Computed values

Within DFT (PBEsol), ordered Mg0.5Zn0.5O in I41/amd (uniaxial strain ∥ [001]: -1.6%) is found to have a mean atomic volume of 9.5 Å³ per atom.

Within r2SCAN+U, lanthanum cobalt manganite (La2CoMnO6) in R-3 is found to have an rms atomic displacement of lanthanum per Cartesian direction at 298 K of 0.074 Å, an rms atomic displacement of cobalt per Cartesian direction at 298 K of 0.062 Å, an rms atomic displacement of manganese per Cartesian direction at 298 K of 0.055 Å and an rms atomic displacement of oxygen per Cartesian direction at 298 K of 0.093 Å.

dicalcium cuprate (Ca2CuO3) in Immm was studied in B3LYP (remark: in its own antiferromagnetic order), where its total magnetic moment per atom equals 0.00 μ_B/atom.

InGeF7 in P21 was studied in DFT (r2SCAN) (remark: signs depend on the cell's orientation), where its electro-optic coefficient r22 equals -0.01 pm/V and its electro-optic coefficient r43 equals -0.01 pm/V.

ordered Hf0.2Ti0.8Se2 in C2/m was studied in r2SCAN+D4, where its density ρ equals 5.57 g/cm^3, its formation energy with respect to competing phases equals 9 meV atom⁻¹ and its density of states at the Fermi level equals 0.08 per eV per atom.

Within DFT (r2SCAN), TiMoRu3Co3 in P-4m2 is found to have an electronic density of states near the Fermi level (within about 0.2 eV) of 0.974 states/eV per atom.

Within rVV10, Hf8Ru2CoRh in I4/mmm is found to have an electronic density of states near the Fermi level (within about 0.4 eV) of 0.947 states/eV per atom, a near-E_F spin polarization of -3.60 % and a maximum atom-resolved spin moment of 0.772 μ_B.

Within r2SCAN+rVV10, C36N2S5 in C2 is found to have a computed energy gap of 0.22 eV.

Within DFT (r2SCAN), Tm3Co11B4 in P6/mmm is found to have a non-4f contribution to the total magnetic moment of 10.47 μB per formula unit and a μ₀M (excl. 4f moments) of 0.59 T.

Within r2SCAN+rVV10, Cd2ZnTe3 in Cc is found to have a specific heat c_v at 298 K of 0.216 J g⁻¹ K⁻¹.

Within DFT (r2SCAN), Y2MgAg in P4/mmm is found to have a shear modulus G of 25.4 GPa, a Young modulus of 65.8 GPa, a ν of 0.29, a density ρ of 5.02 g/cm^3, a hydrostatic bulk modulus of 51.8 GPa and a universal elastic anisotropy index of 0.97.

Ti3Mo2Al in P4/mmm was studied in DFT (r2SCAN), where its unit-cell parameter a equals 3.233 Å, its c-axis length equals 9.190 Å, its density ρ equals 6.268 g/cm^3, its mean distance to the closest neighbouring atom equals 2.706 Å and its average distance between Mo and its 14 nearest neighbours equals 2.920 Å.

Within hybrid DFT (HSE06), antisite silicon on the hafnium sublattice (SiHf) in hafnium orthosilicate (HfSiO4) in I41/amd (remark: the host may rearrange around Si_Hf(+2); shallow levels aren't counted) is found to have a highest stable charge state of 2 e.

Within HISS, Ta5CdS12 in P-62m (small pair separation) (remark: doubtful: it includes the strain energy of another functional's geometry) is found to have a pair binding energy (negative = bound) of 1.710 eV.

Within DFT (r2SCAN), Ba5Ag2Au in C2/c is found to have a ⟨V_Bader⟩(Ba) of 39.5 Å3, a ⟨V_Bader⟩(Ag) of 54.0 Å3 and a ⟨V_Bader⟩(Au) of 46.5 Å3.

Within DFT (r2SCAN), SrAg2GeF8 in P2/m is found to have a hole effective mass along [010] of 6.3 m₀ and a m_h at 3° to [001] of 16 m₀.

As measured, TiGeSb (P4/nmm) has a volume of 18.76 Å³/atom (295 K, diffraction). Within DFT (r2SCAN), TiGeSb in P4/nmm is found to have a mean atomic volume of 18.8 Å³ per atom.

Within PET-OMAD-S (machine-learned potential), Pb7Sn3 in C2/m (biaxial ε_∥ = +2%, (001) plane) is found to have a lowest optical-branch frequency at the BZ center (negative for an imaginary mode) of 21.29 cm⁻¹.

Within hybrid DFT (HSE06), LiCu2TaSe4 in P-42m is found to have a computed energy gap of 2.36 eV.

Within r2SCAN+SOC, Cs3AuI2 in Immm is found to have a mean atomic volume of 55.5 Å³ per atom.

Sc2OSe2 in Pnma was studied in DFT (r2SCAN), where its mean atomic volume equals 18.7 Å³ per atom.

KCaBe2(BO3)2F(11-20) surface in P-31c (O-terminated, with O and O beneath) was studied in DFT (r2SCAN), where its outward relaxation of surface O atoms relative to the slab center equals -0.43 Å.

Within DFT (r2SCAN), Ba2AlGe3 in Pmm2 is found to have an ε″ (interband, 0.5 eV) of 42, an ε″ (interband, 0.75 eV) of 35, an ε″ (interband, 1 eV) of 15, an ε″ (interband, 1.25 eV) of 13, an ε″ (interband, 1.5 eV) of 8.4 and an ε″ (interband, 2 eV) of 10.

Within r2SCAN+rVV10, Y8GaTe4Se3 in R-3m is found to have a ΔE_f of -1.69 eV atom⁻¹.